Calculated properties

zeolite Li-ABW (LiAlSiO4·H2O) | r2SCAN meta-GGA | strongest infrared line: 931 cm-1 | strongest infrared line's intensity: 751 km/mol | total infrared intensity: 6444 km/mol | highest polar longitudinal frequency: 3691 cm-1
CdMn2(P2O7)2 (space group P-1) | r²SCAN+U | hole mass (along a): 2.4 m_e
YHfPt6 (space group R-3m) | r2SCAN meta-GGA | shear modulus: 83 GPa | Young's modulus: 220 GPa
monoclinic CaB2S3O13 (space group P2_1/m) | r²SCAN shifted to the HSE06 gap | refractive index at long wavelengths: 1.61 | electronic permittivity: 2.60 | refractive index at 589 nm: 1.62 | birefringence at long wavelengths: 0.010 | birefringence at 589 nm: 0.010 | Abbe number: 89
triclinic Lu2BiSc(BO3)4 (space group P1) | r2SCAN meta-GGA | bulk modulus: 100 GPa
Pd5Al (space group Pnma) | DFT (PBEsol) | highest phonon energy: 39 meV
monoclinic NaSb (space group P2_1/c), electron carriers | r²SCAN+SOC (remark: The undoped crystal's own electrons and holes change the coefficient by 10 μV/K or more up to 10¹⁸ per cm³ at 600 K and up to 10¹⁹ at 900 K, and the second set's often at heavier doping and lower temperature too. Those values hang on the gap, and on giving electrons and holes the same relaxation time. r2SCAN usually makes a gap too narrow. HSE06 gives these bands a gap of 0.89 eV) | highest power factor over relaxation time (300 K): 5.0 ×10¹⁰ W/(m K² s) | highest power factor over relaxation time (600 K): 16 ×10¹⁰ W/(m K² s) | highest power factor over relaxation time (900 K): 28 ×10¹⁰ W/(m K² s)
CrSbO4 (space group Cmmm) | HSE06 hybrid DFT | calculated band gap: 2.98 eV
monoclinic Ti2VO5 (space group C2/c) | r²SCAN+U | electron mass (at 10° from c): 1.2 m_e | electron mass (along b): 1.7 m_e | electron mass (at 10° from the normal to the bc plane): 3.1 m_e
tetragonal ZrPd2Al5 (space group I4/mmm) | OFR2 (remark: doubtful: it includes the strain energy of another functional's geometry) | formation energy: -0.71 eV/atom
monoclinic PdBr3 (space group C2/m), 2D sheet, 2 monolayers | r²SCAN+D3(BJ)-ATM (remark: doubtful: the cells may differ in a second way, such as a distortion that only some of them made, so their differences needn't come from the stated change) | cleavage energy: 0.22 J/m2
rhombohedral SrCa2WO6 (space group R3), 300 K | r2SCAN meta-GGA | lattice thermal conductivity within one 100 nm grain (a): 2.6 W/(m K) | lattice thermal conductivity within one 100 nm grain (b): 2.6 W/(m K) | lattice thermal conductivity within one 100 nm grain (c): 2.3 W/(m K)
monoclinic La2SiO5 (space group C2/c), point defect Cl_O, 8f (0.02, 0.09, 0.89) | r²SCAN with HSE06 band edges (remark: further charges may be stable) | unpaired electrons (charge +1): 0.00 | unpaired electrons (charge 0): 1
orthorhombic InGa3As2Sb2 (space group Fmm2) | DFT (PBEsol) | mean distance from In to its 4 nearest neighbours: 2.710 Å
monoclinic Hg2As3Br (space group C2/c), point defect Te_Br, growth conditions most conducive to defect formation | r²SCAN+rVV10 with HSE06 band edges | formation energy with Fermi level at valence band top (charge -1): 1.50 eV
Zn5SSe2Te2 (space group R3m) | DFT (PBEsol) | volume: 19.5 Å³/atom
orthorhombic Sr2VS4 (space group Pnma) | r2SCAN meta-GGA | states at the Fermi level per eV per atom of its element (Sr 4d): 0.043 | states at the Fermi level per eV per atom of its element (V 3d): 1.15 | states at the Fermi level per eV per atom of its element (S 3p): 0.11
DyRu2P2 (space group I4/mmm) | r2SCAN meta-GGA | mean interband ε2 from 800 to 2500 nm: 22
tetragonal Nb4RuGe3 (space group I4/mcm) | r2SCAN meta-GGA | bulk modulus: 199 GPa
trigonal CaMn(SO4)2 (space group P-3m1) | r²SCAN+U | shear modulus: 29.8 GPa | Young's modulus: 79.6 GPa | Poisson ratio: 0.33 | density: 3.05 g/cm³ | hydrostatic bulk modulus: 78.1 GPa | universal anisotropy index: 1.7
alpha′H-Ca2SiO4 | r2SCAN meta-GGA (remark: has imaginary modes) | electronic permittivity: 2.99 | refractive index: 1.73 | birefringence: 0.006 | reflectance below the gap: 0.072 | electronic polarisability: 8.67 Å³ per formula unit | highest polar longitudinal frequency: 1017 cm-1 [expt.: refractive index = 1.642 (powder, at 589 nm, least principal value, petrographic microscope), size of the birefringence = 0.012 (γ)]
hexagonal GdMg2Cu9 (space group P6_3/mmc) | r2SCAN meta-GGA | formation energy: -0.16 eV/atom
Sr3CaMn2O8 (space group P4mm) | r²SCAN+U | energy above hull: 14 meV/atom | density: 5.13 g/cm³
orthorhombic SrMn3(AsO4)3 (space group Imma) | r²SCAN+U | electrons per atom (filled shells, O 2p): 5.1 | band centre from the valence band top (filled shells, O 2p): -3.89 eV
orthorhombic RaSi (space group Cmcm) | r2SCAN meta-GGA | bulk modulus: 31 GPa
monoclinic C10H14N8NiO2 (space group C2/m) | r²SCAN+rVV10 | hole mass (along b): 0.66 m_e | hole mass (along a): 25 m_e
tetragonal Hf2Ni2Ga (space group P4/mbm) | r2SCAN meta-GGA | states at the Fermi level per eV per atom of its element (Hf 5d): 0.68 | states at the Fermi level per eV per atom of its element (Ni 3d): 0.34 | states at the Fermi level per eV per atom of its element (Ga 4s): 0.017 | states at the Fermi level per eV per atom of its element (Ga 4p): 0.30
monoclinic AuSiNS (space group C2/c) | r2SCAN meta-GGA | calculated least direct gap: 2.03 eV
monoclinic Ca3HfZr2As6 (space group C2/m) | r2SCAN meta-GGA | elastic constant (C11): 146 GPa | elastic constant (C12): 38.0 GPa | elastic constant (C13): 48.7 GPa | elastic constant (C22): 147 GPa | elastic constant (C23): 49.0 GPa | elastic constant (C33): 132 GPa
tetragonal YAuSe2 (space group P-42_1m) | r2SCAN meta-GGA | mean Bader basin volume (Y): 14.9 Å³ | mean Bader basin volume (Au): 25.0 Å³ | mean Bader basin volume (Se): 28.3 Å³
Ca2CoScO6 (space group P21/c) | r²SCAN+U | formation energy: -2.56 eV/atom
r-BN (space group R3m) | r²SCAN+rVV10 and r²SCAN (remark: signs depend on the cell's orientation) | piezoelectric stress coefficient (e15): 0.02 C/m² | piezoelectric stress coefficient (e22): -0.37 C/m² | piezoelectric stress coefficient (e31): 0.04 C/m² | piezoelectric stress coefficient (e33): -0.13 C/m²